First-principles data

rhombohedral Rb4NaTl3I8 (R-3m) | r2SCAN+rVV10 | volume 44.3 Å³/atom
monoclinic HfZrS2Se2 (P2/m) | vdW-DF2 | volume 26.5 Å³/atom
monoclinic AgMn3I8 (C2/m) | r2SCAN+U+rVV10 | volume 33.6 Å³/atom
monoclinic TiCoP (P2_1/m) | DFT (r2SCAN) | volume 12.0 Å³/atom
V3In (Pm-3n) | DFT (LDA) | volume 14.3 Å³/atom
orthorhombic Mn4Co2Po (Cmcm) | DFT (r2SCAN) | volume 17.2 Å³/atom
hexagonal Mg3AuAl3Ge2 (P-62m) | DFT (r2SCAN) | volume 17.9 Å³/atom
orthorhombic Ta4SiTe4 (Pbam) | r2SCAN+rVV10 | volume 26.2 Å³/atom; vs experiment: volume 25.67 Å³/atom (diffraction)